Q: What does PBEsol give for Fe3ReTi4 (space group #229)?
A: The average linear thermal expansion coefficient at 300 K is 7.096 10⁻⁶/K, the macroscopic Grüneisen parameter at 300 K is 1.587, the heat capacity Cp at 300 K is 184.24 J/(mol K) and the third-law entropy at 298.15 K is 204.88 J/(mol K).

Task: estimate the PET-OMAD-S (machine-learned potential) result for Al2SbAs (space group P-4m2).
Answer: average linear thermal expansion coefficient at 300 K 3.494 10⁻⁶/K, macroscopic Grüneisen parameter at 300 K 0.418, heat capacity Cp at 300 K 90.12 J/(mol K) and third-law entropy at 298.15 K 122.32 J/(mol K)

Q: What does PBEsol give for rock-salt LaSe (space group #225)?
A: The average linear thermal expansion coefficient at 300 K is 10.73 10⁻⁶/K, the macroscopic Grüneisen parameter at 300 K is 1.686, the heat capacity Cp at 300 K is 49.80 J/(mol K) and the third-law entropy at 298.15 K is 79.68 J/(mol K).
Experiment gives LaSe (Fm-3m) a heat capacity of 11.757 cal/(mol K) (298 K) and a standard entropy of 19.4 cal/(mol K) (298 K).

Q: What does PET-OMAD-S (machine-learned potential) give for InN2Sc (space group #123)?
A: The average linear thermal expansion coefficient at 300 K is 10.38 10⁻⁶/K, the macroscopic Grüneisen parameter at 300 K is 2.031, the heat capacity Cp at 300 K is 82.68 J/(mol K) and the third-law entropy at 298.15 K is 82.12 J/(mol K).

Task: estimate the PET-OMAD-S (machine-learned potential) result for BaMg2As2 (space group C2/m).
Answer: average linear thermal expansion coefficient at 300 K 14.12 10⁻⁶/K, macroscopic Grüneisen parameter at 300 K 1.335, heat capacity Cp at 300 K 119.85 J/(mol K) and third-law entropy at 298.15 K 175.70 J/(mol K)

Task: estimate the LDA result for rock-salt IK.
Answer: average linear thermal expansion coefficient at 300 K 33.27 10⁻⁶/K, macroscopic Grüneisen parameter at 300 K 1.565, heat capacity Cp at 300 K 51.40 J/(mol K) and third-law entropy at 298.15 K 101.74 J/(mol K)
Experimentally, it has a linear thermal expansion coefficient of 40 10⁻⁶/K (300 K), a Grüneisen parameter of 1.63 (298.15 K, thermodynamic), a heat capacity of 52.93 J/(mol K) (298 K) and a standard entropy of 106.32 J/(mol K) (298.15 K).

Task: estimate the PET-OMAD-S (machine-learned potential) result for B2 RhAl (space group Pm-3m).
Answer: average linear thermal expansion coefficient at 300 K 9.497 10⁻⁶/K, macroscopic Grüneisen parameter at 300 K 1.915, heat capacity Cp at 300 K 45.40 J/(mol K) and third-law entropy at 298.15 K 51.02 J/(mol K)

Q: What does PET-OMAD-S (machine-learned potential) give for Al2NP (space group #115)?
A: The average linear thermal expansion coefficient at 300 K is 5.625 10⁻⁶/K, the macroscopic Grüneisen parameter at 300 K is 0.981, the heat capacity Cp at 300 K is 75.56 J/(mol K) and the third-law entropy at 298.15 K is 65.44 J/(mol K).

Q: What does PBEsol give for face-centered cubic Au?
A: The average linear thermal expansion coefficient at 300 K is 14.55 10⁻⁶/K, the macroscopic Grüneisen parameter at 300 K is 3.170, the heat capacity Cp at 300 K is 25.72 J/(mol K) and the third-law entropy at 298.15 K is 48.00 J/(mol K).
When it is measured, the linear thermal expansion coefficient is 14.2 10⁻⁶/K (at STP), the Grüneisen parameter is 3.09 (298 K), the heat capacity is 25.2 J/(mol K) (298 K, commercially pure) and the standard entropy is 11.32 cal/(mol K) (fcc).

Task: estimate the PBEsol result for In2NP (space group #115).
Answer: average linear thermal expansion coefficient at 300 K 4.762 10⁻⁶/K, macroscopic Grüneisen parameter at 300 K 0.730, heat capacity Cp at 300 K 86.44 J/(mol K) and third-law entropy at 298.15 K 113.80 J/(mol K)

Q: What does PBEsol give for In (space group I4/mmm)?
A: The average linear thermal expansion coefficient at 300 K is 30.26 10⁻⁶/K, the macroscopic Grüneisen parameter at 300 K is 2.478, the heat capacity Cp at 300 K is 26.72 J/(mol K) and the third-law entropy at 298.15 K is 57.70 J/(mol K).
Measurements on it find a linear thermal expansion coefficient of 33 10⁻⁶/K (tetragonal, mean value), a Grüneisen parameter of 2.37, a heat capacity of 26.8 J/(mol K) (298 K) and a standard entropy of 57.8 J/(mol K) (298 K).

Task: estimate the PBEsol result for B1 FNa.
Answer: average linear thermal expansion coefficient at 300 K 31.92 10⁻⁶/K, macroscopic Grüneisen parameter at 300 K 1.575, heat capacity Cp at 300 K 47.22 J/(mol K) and third-law entropy at 298.15 K 51.20 J/(mol K)
In experiments on it, the linear thermal expansion coefficient is 34.2 10⁻⁶/K (295 K, compiled room-temperature measurements), the Grüneisen parameter is 1.514 (rock salt, single crystal, 295 K, from expansion, bulk modulus and heat capacity), the heat capacity is 46.8 J/(mol K) (298 K) and the standard entropy is 51.3 J/(mol K) (villiaumite).

Task: estimate the PBEsol result for rock-salt BrLi.
Answer: average linear thermal expansion coefficient at 300 K 43.66 10⁻⁶/K, macroscopic Grüneisen parameter at 300 K 1.926, heat capacity Cp at 300 K 50.66 J/(mol K) and third-law entropy at 298.15 K 72.04 J/(mol K)
As measured, it has a linear thermal expansion coefficient of 49 10⁻⁶/K (rock-salt), a Grüneisen parameter of 1.94 (NaCl structure, from thermal data), a heat capacity of 48.9 J/(mol K) (300 K) and a standard entropy of 74.27 J/(mol K) (298.15 K).

Task: estimate the LDA result for Be2STe (space group #115).
Answer: average linear thermal expansion coefficient at 300 K 6.953 10⁻⁶/K, macroscopic Grüneisen parameter at 300 K 0.891, heat capacity Cp at 300 K 78.16 J/(mol K) and third-law entropy at 298.15 K 82.60 J/(mol K)

Task: estimate the PET-OMAD-S (machine-learned potential) result for B2AsN (space group P-4m2).
Answer: average linear thermal expansion coefficient at 300 K 5.845 10⁻⁶/K, macroscopic Grüneisen parameter at 300 K 1.277, heat capacity Cp at 300 K 61.80 J/(mol K) and third-law entropy at 298.15 K 47.64 J/(mol K)

Task: estimate the PBEsol result for LaYNb2O8 (space group C2).
Answer: average linear thermal expansion coefficient at 300 K 9.445 10⁻⁶/K, macroscopic Grüneisen parameter at 300 K 1.584, heat capacity Cp at 300 K 234.5 J/(mol K) and third-law entropy at 298.15 K 236.4 J/(mol K)

Task: estimate the PET-OMAD-S (machine-learned potential) result for zinc-blende AlP (space group #216).
Answer: average linear thermal expansion coefficient at 300 K 2.835 10⁻⁶/K, macroscopic Grüneisen parameter at 300 K 0.420, heat capacity Cp at 300 K 41.46 J/(mol K) and third-law entropy at 298.15 K 42.98 J/(mol K)
Measurements on AlP (F-43m) find a linear thermal expansion coefficient of 4.5 10⁻⁶/K (zinc blende), a heat capacity of 42.2 J/(mol K) (zincblende) and a standard entropy of 11.3 cal/(mol K) (298 K).

Q: What does PET-OMAD-S (machine-learned potential) give for rock-salt SnTe (space group Fm-3m)?
A: The average linear thermal expansion coefficient at 300 K is 16.94 10⁻⁶/K, the macroscopic Grüneisen parameter at 300 K is 1.674, the heat capacity Cp at 300 K is 50.46 J/(mol K) and the third-law entropy at 298.15 K is 100.48 J/(mol K).
Experiment gives it a linear thermal expansion coefficient of 21 10⁻⁶/K (cubic, 270 K), a heat capacity of 51.5 J/(mol K) (298.15 K) and a standard entropy of 98.7 J/(mol K) (298 K).

Task: estimate the PBEsol result for zinc-blende CdTe.
Answer: average linear thermal expansion coefficient at 300 K 5.444 10⁻⁶/K, macroscopic Grüneisen parameter at 300 K 0.576, heat capacity Cp at 300 K 48.84 J/(mol K) and third-law entropy at 298.15 K 94.88 J/(mol K)
When it is measured, the linear thermal expansion coefficient is 4.9 10⁻⁶/K (zincblende, average), the Grüneisen parameter is 0.52 (high-temperature value, thermal expansion), the heat capacity is 50.4 J/(mol K) (cubic) and the standard entropy is 100 J/(mol K) (single crystal, 298 K).

Task: estimate the PBEsol result for bcc Ta.
Answer: average linear thermal expansion coefficient at 300 K 6.794 10⁻⁶/K, macroscopic Grüneisen parameter at 300 K 1.807, heat capacity Cp at 300 K 25.44 J/(mol K) and third-law entropy at 298.15 K 41.21 J/(mol K)
Experimentally, it has a linear thermal expansion coefficient of 6.3 10⁻⁶/K (298 K, CRC Handbook value), a Grüneisen parameter of 1.75 (293 K, from expansion), a heat capacity of 25.3 J/(mol K) (293 K) and a standard entropy of 41.5 J/(mol K) (298.15 K, evaluated compilation).

Task: estimate the PBEsol result for LiBeAs (space group P4/nmm).
Answer: average linear thermal expansion coefficient at 300 K 18.94 10⁻⁶/K, α⊥c(300 K) 17.24 10⁻⁶/K, macroscopic Grüneisen parameter at 300 K 1.281, heat capacity Cp at 300 K 64.50 J/(mol K) and third-law entropy at 298.15 K 68.01 J/(mol K)

Q: What does PBEsol give for CsCl-type CsI?
A: The average linear thermal expansion coefficient at 300 K is 50.60 10⁻⁶/K, the macroscopic Grüneisen parameter at 300 K is 2.164, the heat capacity Cp at 300 K is 54.52 J/(mol K) and the third-law entropy at 298.15 K is 123.08 J/(mol K).
When CsI (Pm-3m) is measured, the linear thermal expansion coefficient is 50 10⁻⁶/K (cubic, single crystal), the Grüneisen parameter is 2 (298.15 K, thermodynamic), the heat capacity is 52.8 J/(mol K) (CsCl type) and the standard entropy is 123.05 J/(mol K) (298.15 K).

Task: estimate the PET-OMAD-S (machine-learned potential) result for MoO8Pb2W (space group #82).
Answer: average linear thermal expansion coefficient at 300 K 15.87 10⁻⁶/K, macroscopic Grüneisen parameter at 300 K 1.481, heat capacity Cp at 300 K 242.6 J/(mol K) and third-law entropy at 298.15 K 331.8 J/(mol K)

Task: estimate the PBEsol result for zinc-blende GeSi.
Answer: average linear thermal expansion coefficient at 300 K 4.134 10⁻⁶/K, macroscopic Grüneisen parameter at 300 K 0.599, heat capacity Cp at 300 K 43.18 J/(mol K) and third-law entropy at 298.15 K 51.26 J/(mol K)